DFT results

With r²SCAN+rVV10, we obtain for CsPrZnTe₃ (cesium praseodymium zinc telluride) (Cmcm) a vib. entropy (50 K) of 62.4 J/(mol K), a vib. entropy (100 K) of 137.4 J/(mol K), a vib. entropy (200 K) of 232.2 J/(mol K), a vib. entropy (298 K) of 290.4 J/(mol K), a vib. entropy (600 K) of 393.6 J/(mol K) and a vib. entropy (1000 K) of 469.8 J/(mol K).
Calculations on TiAl3-type VPt₃ (+3% (100) biaxial strain, out-of-plane dimension fixed) with PBEsol+DMFT yield a Sommerfeld coefficient γ of 19.436 mJ/(mol K²).
Calculations on intermetallic CaMgPt (Pnma) with r²SCAN, harmonic yield a high-to-low edge ratio of the lowest-lying vibrational band gap at the r2SCAN level (1 if no gap opens) of 1.35, a ZPVE (r²SCAN) of 29.3 meV/atom and a harmonic vibrational entropy at 298 K from r2SCAN of 107.7 J/(mol K).
Calculations on melt-quenched amorphous Ta₀.₅₇Zr₀.₄₃O₂.₂₉ with r²SCAN+rVV10 (remark: a learned potential made the glass) yield a phonon entropy at 300 K of 2.37 k_B per atom and an E_ZPE of 70.5 meV/atom.
Calculations on La₄SbTeS₂ (Imma) with r²SCAN+rVV10 yield an energy above the convex hull of 41 meV/atom, a cohesive energy of the solid of 5.60 eV atom⁻¹, a DOS at the Fermi level of 0.48 per eV per atom, a bare electronic specific heat coefficient γ of 9.04 mJ/(mol K²), a density ρ of 6.10 g/cm³ and a formation enthalpy with spin-orbit coupling of -2.054 eV atom⁻¹.
Calculations on Ti₅VSn₂O₂ (titanium vanadium tin oxide) (Amm2) (pressure: 6 GPa) with PBEsol+DMFT yield a Sommerfeld coefficient γ of 22.24 mJ/(mol K²).
Calculations on intermetallic Cs₂Hg₅ (C2/m) with r²SCAN yield an energy above the convex hull of 7 meV/atom, a cohesive energy of the solid of 0.79 eV atom⁻¹, a DOS at the Fermi level of 0.42 per eV per atom, a bare electronic specific heat coefficient γ of 6.93 mJ/(mol K²), a density ρ of 8.13 g/cm³ and a formation enthalpy with spin-orbit coupling of -0.272 eV atom⁻¹.
With PBEsol+DMFT, we obtain for trinickel carbide (Ni3C) (R-3c) a Sommerfeld coefficient γ of 8.280 mJ/(mol K²).
With r²SCAN, we obtain for SrCu₃O₄ (strontium copper oxide) (P4/mmm) an energy above the convex hull of 38 meV/atom, a cohesive energy of the solid of 4.42 eV atom⁻¹, a DOS at the Fermi level of 0.16 per eV per atom, a bare electronic specific heat coefficient γ of 2.96 mJ/(mol K²) and a density ρ of 5.35 g/cm³.
Calculations on MgNi₃S₄ (magnesium nickel sulfide) (P-43m) (under +3% shear between [001] and [110]) with PBEsol+DMFT yield a Sommerfeld coefficient γ of 22.520 mJ/(mol K²).
With r²SCAN+rVV10, we obtain for Ag₃ThBr₂Cl₆ (C2/m) an energy above the convex hull of 66 meV/atom, a cohesive energy of the solid of 3.55 eV atom⁻¹, a DOS at the Fermi level of 0.55 per eV per atom, a bare electronic specific heat coefficient γ of 15.5 mJ/(mol K²), a density ρ of 4.86 g/cm³ and a formation enthalpy with spin-orbit coupling of -1.321 eV atom⁻¹.
With r²SCAN, we obtain for intermetallic Pd₃Pt₃In₂ (Pmmm) an energy above the convex hull of 11 meV/atom, a cohesive energy of the solid of 4.72 eV atom⁻¹, a DOS at the Fermi level of 0.81 per eV per atom, a bare electronic specific heat coefficient γ of 15.20 mJ/(mol K²), a density ρ of 14.64 g/cm³ and a formation enthalpy with spin-orbit coupling of -0.442 eV atom⁻¹.
Calculations on PtSbS (Pca2₁) with r²SCAN yield an energy above the convex hull of 37 meV/atom, a cohesive energy of the solid of 4.18 eV atom⁻¹, a DOS at the Fermi level of 0.23 per eV per atom, a bare electronic specific heat coefficient γ of 1.62 mJ/(mol K²), a density ρ of 9.25 g/cm³ and a formation enthalpy with spin-orbit coupling of -0.432 eV atom⁻¹. As measured, PtSbS (P213) has a Sommerfeld coefficient of 4.23 mJ/(mol K²) (from 2 to 4.5 K, from the heat capacity, on a polycrystal).
With r²SCAN, we obtain for LaPd₃Ge₂ (lanthanum palladium germanide) (P6₃/mmc) an energy above the convex hull of 60 meV/atom, a cohesive energy of the solid of 4.77 eV atom⁻¹, a DOS at the Fermi level of 0.43 per eV per atom, a bare electronic specific heat coefficient γ of 6.12 mJ/(mol K²) and a density ρ of 8.91 g/cm³.
With r²SCAN, we obtain for intermetallic TiMnFeGa (F-43m) an energy above the convex hull of 37 meV/atom, a cohesive energy of the solid of 4.12 eV atom⁻¹, a DOS at the Fermi level of 0.51 per eV per atom, a bare electronic specific heat coefficient γ of 4.84 mJ/(mol K²) and a density ρ of 6.93 g/cm³.
Calculations on NaGdGeO4 (Pnma) with a learned potential, harmonic, on a structure that the potential relaxed and DFT didn't yield an upper-to-lower edge frequency ratio of the lowest phonon band gap (machine-learning potential, 1 if no gap) of 1.06, a ZPE (MLIP) of 64.2 meV/atom and a S_vib (298 K, MLIP) of 149.8 J/(mol K).
Calculations on pyrochlore Lu₂V₂O₇ (Fd-3m) with r²SCAN+U yield a Cv (T = 50 K) of 44 J/(mol K), a Cv (T = 100 K) of 97 J/(mol K), a Cv (T = 200 K) of 175 J/(mol K), a Cv (T = 298 K) of 216 J/(mol K), a Cv (T = 600 K) of 256 J/(mol K) and a Cv (T = 1000 K) of 267 J/(mol K).
Calculations on Ni₃FeTe₄ (nickel iron telluride) (P-43m) with r²SCAN yield an energy above the convex hull of 66 meV/atom, a cohesive energy of the solid of 3.59 eV atom⁻¹, a DOS at the Fermi level of 0.63 per eV per atom, a bare electronic specific heat coefficient γ of 11.84 mJ/(mol K²), a density ρ of 6.79 g/cm³ and a formation enthalpy with spin-orbit coupling of -0.123 eV atom⁻¹.
With PBEsol+DMFT, we obtain for Pd₃Sb (palladium antimonide) (Pm-3m) a Sommerfeld coefficient γ of 9.020 mJ/(mol K²).
With PBEsol+DMFT, we obtain for Hf2TiN (Cmmm) a Sommerfeld coefficient γ of 6.700 mJ/(mol K²).
Calculations on divanadium nitride (V2N) (P4₂/mnm) with PBEsol+DMFT yield a Sommerfeld coefficient γ of 9.177 mJ/(mol K²).
Calculations on Y5Rh (C2/m) with r²SCAN yield an energy above the convex hull of 86 meV/atom, a cohesive energy of the solid of 4.60 eV atom⁻¹, a DOS at the Fermi level of 0.77 per eV per atom, a bare electronic specific heat coefficient γ of 10.92 mJ/(mol K²) and a density ρ of 5.22 g/cm³.
With r²SCAN, we obtain for amorphous Zr40Cu35Al15Ni10 (remark: a learned potential made the glass) a DOS at the Fermi level of 0.69 per eV per atom and a bare Sommerfeld coefficient of 1.9 ×10⁻⁴ k_B/K per atom.
Calculations on a (001)-oriented intermetallic Ta₂Rh₂In surface (I4/mmm) (d_slab = 8.4 Å) with PBEsol+DMFT yield a Sommerfeld coefficient γ of 11.085 mJ/(mol K²).
Calculations on ScPdAgZn (F-43m) with r²SCAN yield an energy above the convex hull of 62 meV/atom, a cohesive energy of the solid of 3.61 eV atom⁻¹, a DOS at the Fermi level of 0.50 per eV per atom, a bare electronic specific heat coefficient γ of 4.68 mJ/(mol K²) and a density ρ of 8.14 g/cm³.
Calculations on Co₄In₃Sn₂Sb (cobalt indium tin antimonide) (P3m1) with PBEsol+DMFT yield a Sommerfeld coefficient γ of 30.18 mJ/(mol K²).
Calculations on intermetallic La₆AgGa₅ (Immm) with r²SCAN yield an energy above the convex hull of 63 meV/atom, a cohesive energy of the solid of 3.94 eV atom⁻¹, a DOS at the Fermi level of 0.86 per eV per atom, a bare electronic specific heat coefficient γ of 24.5 mJ/(mol K²) and a density ρ of 6.58 g/cm³.
With r²SCAN+rVV10, we obtain for Pd₂CrO₆ (palladium chromium oxide) (P-1) a vib. entropy (50 K) of 9.9 J/(mol K), a vib. entropy (100 K) of 31.5 J/(mol K), a vib. entropy (200 K) of 88.2 J/(mol K), a vib. entropy (298 K) of 144.0 J/(mol K), a vib. entropy (600 K) of 275.4 J/(mol K) and a vib. entropy (1000 K) of 383.4 J/(mol K).
With r²SCAN, harmonic, at constant volume, we obtain for Mg₁₆Cd₇SnTe₈Se₁₆ (Pm) a r2SCAN harmonic phonon heat capacity at 298 K of 1128 J/(mol K).
Calculations on Ni9Ge2S2 (I-4m2) with r²SCAN yield an energy above the convex hull of 15 meV/atom, a cohesive energy of the solid of 4.57 eV atom⁻¹, a DOS at the Fermi level of 0.55 per eV per atom, a bare electronic specific heat coefficient γ of 16.8 mJ/(mol K²) and a density ρ of 7.89 g/cm³.
With PBEsol+DMFT, we obtain for NiPtGe (nickel platinum germanide) (F-43m) (lattice fixed to that of PdPtGe) a Sommerfeld coefficient γ of 6.420 mJ/(mol K²).
Calculations on BaCa₂P₂ (barium calcium phosphide) (P-3m1) with r²SCAN yield a lowest zone-center optical phonon frequency (negative if imaginary) of 84.01 cm⁻¹, a mean linear expansion coefficient α at 300 K of 11.89 ppm/°C, an α_⊥c(300 K) of 10.31 ppm/°C, a linear expansion coefficient α_∥c at 300 K of 15.06 ppm/°C, a Gruneisen gamma at 300 K of 1.188 and a C_P(T = 300 K) of 118.65 J/(mol K).